DFT results

[r2SCAN] Ga2Pd3Sc (P63/mmc): shear modulus = 53.4 GPa, Young's modulus = 142 GPa, Poisson ratio = 0.33, density = 8.76 g/cm³, hydrostatic bulk modulus = 136 GPa, universal anisotropy index = 0.15
[r2SCAN+rVV10] InHCl (I4/mmm): calculated band gap = 3.0 eV
[r2SCAN] Fe2RhPt6 (C2/m): field gradient Vzz (Fe) = 0.64 ×10²¹ V/m², field gradient's asymmetry (Fe) = 0.84, field gradient Vzz (Rh) = -3.33 ×10²¹ V/m², field gradient's asymmetry (Rh) = 0.31
[r2SCAN] La3Pt2Si3 (Cmcm), (130) surface: work function = 3.3 eV
[r2SCAN+rVV10] Bi3O2Sr7 (I4/mmm): bulk modulus = 40 GPa
[HSE06] FNTh (R-3m): calculated least direct gap = 3.29 eV; vs lab value: band gap 3.0 eV (approximate experimental value)
[r2SCAN] Ag2RuSc8 (C2/m): mean Bader charge (Sc) = 1.26 e, mean Bader charge (Ru) = -4.07 e, mean Bader charge (Ag) = -3.00 e
[r2SCAN+rVV10] Cs5GeP3 (Pnma): formation energy = -0.5 eV/atom
[r2SCAN+U+rVV10] AuBr6MnNa2 (P1): energy above hull = 123 meV/atom, density = 4.67 g/cm³, formation energy with spin-orbit coupling = -1.024 eV/atom
[r2SCAN+U and HSE06] CrO7P2 (P21): elastic constant (C11) = 183 GPa, elastic constant (C12) = 34.7 GPa, elastic constant (C13) = 46.9 GPa, elastic constant (C22) = 112 GPa, elastic constant (C23) = 68.0 GPa, elastic constant (C33) = 114 GPa
[r2SCAN+rVV10] C11H11N3O3 (P21): mean Bader charge (C) = 0.23 e, mean Bader charge (H) = 0.20 e, mean Bader charge (O) = -0.77 e, mean Bader charge (N) = -0.79 e
[r2SCAN] rhombohedral FOY, P hopping between interstitial positions, singly negative (remark: this method missed its lab check): migration barrier (in all three dimensions) = 1.10 eV